{"compound": "Cu1 Y1", "space_group": "Pm-3m", "method": "PBEsol", "mean coefficient of linear thermal expansion at room temperature [ppm/°C]": 12.97, "Grüneisen γ(300 K)": 1.490, "heat capacity at constant pressure (300 K) [J/(mol K)]": 50.38, "standard entropy at 298.15 K [J/(mol K)]": 86.08}
{"compound": "zinc-blende BeSe", "method": "PET-OMAD-S (machine-learned potential)", "mean coefficient of linear thermal expansion at room temperature [ppm/°C]": 7.150, "Grüneisen γ(300 K)": 0.839, "heat capacity at constant pressure (300 K) [J/(mol K)]": 39.68, "standard entropy at 298.15 K [J/(mol K)]": 43.68}
{"compound": "half-Heusler MgCuSn", "method": "PET-OMAD-S (machine-learned potential)", "mean coefficient of linear thermal expansion at room temperature [ppm/°C]": 17.43, "Grüneisen γ(300 K)": 1.739, "heat capacity at constant pressure (300 K) [J/(mol K)]": 72.96, "standard entropy at 298.15 K [J/(mol K)]": 104.43}
{"compound": "hexagonal-diamond Ge", "space_group": "P63/mmc", "method": "PET-OMAD-S (machine-learned potential)", "mean coefficient of linear thermal expansion at room temperature [ppm/°C]": 10.43, "Grüneisen γ(300 K)": 1.146, "heat capacity at constant pressure (300 K) [J/(mol K)]": 23.43, "standard entropy at 298.15 K [J/(mol K)]": 33.28, "measured": "Ge (Fd-3m): Grüneisen parameter 0.76 (high-temperature value, thermal expansion), heat capacity 23.4 J/(mol K) (293 K, listed as c_v), standard entropy 31.09 J/(mol K) (298.15 K, evaluated compilation); Ge (diamond, Fd-3m): linear thermal expansion coefficient 6 10⁻⁶/K (298 K)"}
{"compound": "Bi1 N2 Sb1 Sr6", "space_group": "Fm-3m", "method": "PBEsol", "mean coefficient of linear thermal expansion at room temperature [ppm/°C]": 13.29, "Grüneisen γ(300 K)": 1.372, "heat capacity at constant pressure (300 K) [J/(mol K)]": 239.8, "standard entropy at 298.15 K [J/(mol K)]": 397.0}
{"compound": "Cu1 F1 Se1 Sr1", "space_group": "P4/nmm", "method": "r2SCAN", "mean coefficient of linear thermal expansion at room temperature [ppm/°C]": 21.84, "Grüneisen γ(300 K)": 2.014, "heat capacity at constant pressure (300 K) [J/(mol K)]": 98.08, "standard entropy at 298.15 K [J/(mol K)]": 147.00}
{"compound": "In2 Nb1 O8 V1", "space_group": "P2", "method": "r2SCAN", "mean coefficient of linear thermal expansion at room temperature [ppm/°C]": 5.112, "Grüneisen γ(300 K)": 1.016, "heat capacity at constant pressure (300 K) [J/(mol K)]": 225.6, "standard entropy at 298.15 K [J/(mol K)]": 220.1}
{"compound": "Ca2 Cr1 Mo1 O8", "space_group": "I-4m2", "method": "r2SCAN", "mean coefficient of linear thermal expansion at room temperature [ppm/°C]": 7.348, "linear thermal expansion coefficient perpendicular to the c axis at room temperature [ppm/°C]": 2.879, "linear expansion coefficient α_∥c at room temperature [ppm/°C]": 16.29, "Grüneisen γ(300 K)": 0.819, "heat capacity at constant pressure (300 K) [J/(mol K)]": 224.2, "standard entropy at 298.15 K [J/(mol K)]": 252.0}
{"compound": "L12 TiIr3", "space_group": "Pm-3m", "method": "PET-OMAD-S (machine-learned potential)", "mean coefficient of linear thermal expansion at room temperature [ppm/°C]": 7.900, "Grüneisen γ(300 K)": 2.509, "heat capacity at constant pressure (300 K) [J/(mol K)]": 96.20, "standard entropy at 298.15 K [J/(mol K)]": 132.08}
{"compound": "Ca3 In1 Pd4", "space_group": "Im-3m", "method": "PET-OMAD-S (machine-learned potential)", "mean coefficient of linear thermal expansion at room temperature [ppm/°C]": 20.41, "Grüneisen γ(300 K)": 2.218, "heat capacity at constant pressure (300 K) [J/(mol K)]": 200.32, "standard entropy at 298.15 K [J/(mol K)]": 332.96}
{"compound": "As1 B2 P1", "space_group": "Cm", "method": "PET-OMAD-S (machine-learned potential)", "mean coefficient of linear thermal expansion at room temperature [ppm/°C]": 2.462, "Grüneisen γ(300 K)": 0.516, "heat capacity at constant pressure (300 K) [J/(mol K)]": 65.28, "standard entropy at 298.15 K [J/(mol K)]": 55.40}
{"compound": "B2 CoAl", "space_group": "Pm-3m", "method": "r2SCAN", "mean coefficient of linear thermal expansion at room temperature [ppm/°C]": 8.480, "Grüneisen γ(300 K)": 1.604, "heat capacity at constant pressure (300 K) [J/(mol K)]": 43.32, "standard entropy at 298.15 K [J/(mol K)]": 40.78, "measured": "standard entropy 54.4 J/(mol K) (cubic, 298 K)"}